First-principles data

| Formula | Space group | experiment | Method | RPA equilibrium volume [Å3/atom] |
|---|---|---|---|---|
| rubidium sodium gold oxide RbNa₂AuO₂ | Pnnm, orthorhombic | volume 18.90 Å³/atom (diffraction) | the RPA on the volume (on PBEsol's orbitals) | 18.95 |
| CaCo2H6 | P6/mmm | - | the RPA on the volume (on r²SCAN's orbitals) | 8.09 |